CsTl₂AcCl₆ [R3, No. 146] was studied in r2SCAN+rVV10, where its distance to the next valence band equals 0.41 eV.

AgSnSb [F4̄3m, No. 216] (+2.25% uniaxial strain along [001]) was studied in PBEsol+D3(BJ) (remark: doubtful), where its lowest optical phonon at the zone centre (negative if imaginary) equals 74.67 cm⁻¹.

Ba₂La₂NiTe₂O₁₂ [R3̄, No. 148] (at 300 K) was studied in r2SCAN+U, where its cubic forces at classical thermal displacements percent of harmonic equals 15, its four phonon percent of heat carrying phonons scattering equals 7 and its tunnelling percent of conductivity equals 11.

BeCd2Zn5S8 [R3m] was studied in DFT-PBEsol, where its lowest optical phonon at the zone centre (negative if imaginary) equals 27.38 cm⁻¹, its mean electronic relative permittivity equals 6.119, its mean lattice thermal conductivity at 300 K equals 7.941 W/(m K), its lattice thermal conductivity across the c axis at 300 K equals 8.978 W/(m K), its lattice thermal conductivity along the c axis at 300 K equals 5.868 W/(m K) and its mean lattice thermal conductivity at 300 K with a single isotope of each element equals 8.368 W/(m K).

Within r2SCAN+U shifted to the HSE06 gap, Ce₂SeF₄ [R3̄m, No. 166] is found to have a refractive index at 589 nm (across c) of 1.97 and a refractive index at 589 nm (along c) of 1.98.

Cs₃Y₂I₉ [R3̄c, No. 167] was studied in PBEsol ΔSCF, scaled to measurement, where its estimated energy of Ce³⁺'s lowest 4f-5d absorption equals 3.29 eV.

ordered Sc₀.₈In₀.₂N [Immm, No. 71] was studied in DFT-PBEsol, where its elastic Debye temperature equals 757.7 K.

ordered Ba₀.₅Sr₀.₅GaSi [P6₃/mmc, No. 194] was studied in DFT (r2SCAN), where its bulk modulus equals 56 GPa.

YScZn₂ [P4/mmm, No. 123] was studied in DFT (r2SCAN), where its plasma frequency equals 3.85 eV, its rms Fermi velocity equals 3.84 ×10⁵ m/s, its resistivity times mean free path equals 14.2 ×10⁻¹⁶ Ω m², its lowest plasma frequency equals 2.66 eV, its highest plasma frequency equals 4.33 eV and its resistivity times mean free path along best axis equals 11.8 ×10⁻¹⁶ Ω m².

LaZn₂InAl [I4̄m2, No. 119] was studied in DFT (r2SCAN), where its electrons per atom (filled shells, In 5s) equals 1.2, its band centre from the Fermi level (filled shells, In 5s) equals -5.97 eV, its electrons per atom (filled shells, In 5p) equals 2.6, its band centre from the Fermi level (filled shells, In 5p) equals -2.97 eV, its electrons per atom (filled shells, Al 3p) equals 2.5 and its band centre from the Fermi level (filled shells, Al 3p) equals -2.88 eV.

Within r2SCAN+rVV10, AcBiOSe₂ [P4/nmm, No. 129] is found to have a hole mass (in the ab plane) of 1.0 m_e and a hole mass (along c) of 20 m_e.

FePdPt2O6 [Cmmm] (at 600 K) was studied in r2SCAN+U, where its frequency below which heat is carried in 100 nm grains (50%) equals 108 cm-1 and its frequency below which heat is carried in 100 nm grains (90%) equals 342 cm-1.

a fcc Ag(100)/cubic Cs₂SnCl₆(100) Schottky contact, coincidence cell 4 was studied in r2SCAN+rVV10 with HSE06 band edges (remark: this method failed a lab check: a barrier's change between two metals on one substrate), where its electron barrier equals 0.490 eV and its hole barrier equals 3.43 eV.

GaSiTe [R-3m] was studied in r2SCAN+rVV10, where its distance to the next valence band equals 0.72 eV.

Mg substituting for Co in Ba2CoZnN [P4/mmm] (1 in 6) was studied in DFT-PBEsol, where its density of states within about 0.4 eV of the Fermi level equals 0.649 states/eV per atom.

Within HSE12, Cd3HgSe2Te2 [P3m1] is found to have a mean electron effective mass of 0.09 electron masses.

tetragonal SiS₂ was studied in DFT (r2SCAN) (remark: signs depend on the cell's orientation), where its ions' part of the Pockels coefficient (r41) equals -0.55 pm/V and its ions' part of the Pockels coefficient (r63) equals -0.44 pm/V.

Within hybrid DFT (HSE06), hexagonal diamond Si [P6₃/mmc, No. 194] (+4.5% shear strain between [1-100] and [0001]) is found to have a lowest optical phonon at the zone centre (negative if imaginary) of 107.7 cm⁻¹.

KAlO₃ [P4mm, No. 99] was studied in SevenNet-0 (machine-learned potential), where its volume equals 14.7 Å³ per atom.

Cᵢ in D022 TaNi₃ was studied in DFT (r2SCAN), where its binding energy of one added C atom equals -1.15 eV, its volume that one added C atom takes up equals 9.0 Å³ and its change of the cell's net moment with one C atom added equals 0.00 μB.

Hg₃BeTe₄ [I4̄2m, No. 121] was studied in r2SCAN+rVV10, where its highest phonon frequency equals 430 cm-1, its highest longitudinal phonon frequency at gamma equals 428 cm-1, its mean phonon frequency equals 129 cm-1, its Debye temperature of the mean phonon frequency equals 247 K, its widest phonon gap equals 252 cm-1 and its zero point energy equals 23.9 meV/atom.

Within r2SCAN+rVV10 shifted to the HSE06 gap, C₆H₂Cl₄ [P2₁/c, No. 14] is found to have an onset of direct absorption at 1 per μm of 4.70 eV, a calculated onset above band gap of 0.22 eV, an onset of direct absorption at 10 per μm of 4.73 eV, a direct absorption at 589 nm of 0.00 per μm and an efficiency of an ideal solar cell 0.5 μm thick by direct absorption of 0.0 %.

Within DFT (r2SCAN), Pd₂AgAu [R3m, No. 160] is found to have a resistivity times mean free path along worst axis of 18.2 ×10⁻¹⁶ Ω m².

Within DFT (r2SCAN), Gd₂MoO₃(SeO₃)₃ [P1̄, No. 2] (at 600 K) is found to have a frequency below which heat is carried in 100 nm grains (50%) of 48 cm-1 and a frequency below which heat is carried in 100 nm grains (90%) of 139 cm-1.